First-principles data

According to PET-MAD-S 1.6 (machine-learned potential), γ-P3N5 (space group Imm2) (-3% uniaxial strain along [100]) has a mean atomic volume of 9 Å³/atom. In experiments on unstrained P3N5 (Imm2), the volume is 9.25 Å³/atom (diffraction).